{"formula": "Sb3Ir (Im-3, 32 atoms per cell, diffraction)", "source": "measured", "unit cell volume [Å³]": 791}
{"formula": "LaRuSi3 (BaNiSn3-type tetragonal, I4mm, Z = 2, powder X-ray diffraction)", "source": "measured", "unit cell volume [Å³]": 181}
{"formula": "Tm5Mg24 (I-43m, Z = 2, diffraction)", "source": "measured", "unit cell volume [Å³]": 1410}
{"formula": "CuMgSn (MgAgAs type, F-43m, Z = 4)", "source": "measured", "unit cell volume [Å³]": 246}
{"formula": "Ba2MgReO6 (Fm-3m, 40 atoms per cell, 50 K, constant-wavelength neutron powder diffraction)", "source": "measured", "unit cell volume [Å³]": 526}
{"formula": "CeB6 (Pm-3m, 7 atoms per cell, polycrystal)", "source": "measured", "unit cell volume [Å³]": 71}
{"formula": "NaC10NF14 (P-1, 52 atoms per cell, 100 K, diffraction)", "source": "measured", "unit cell volume [Å³]": 612}
{"formula": "C9H6F3NOS (P21, Z = 2, 293 K, diffraction)", "source": "measured", "unit cell volume [Å³]": 495}
{"formula": "Nb3Al (Pm-3n, 8 atoms per cell, polycrystal, X-ray diffraction)", "source": "measured", "unit cell volume [Å³]": 139}
{"formula": "Zr21Re25 (R-3c, hexagonal axes, Z = 6, diffraction)", "source": "measured", "unit cell volume [Å³]": 5080}
{"formula": "RbCl (fcc, Fm-3m, Z = 4, 298 K)", "source": "measured", "unit cell volume [Å³]": 286}
{"formula": "HoCoSi2 (Cmcm, Z = 4, diffraction)", "source": "measured", "unit cell volume [Å³]": 246}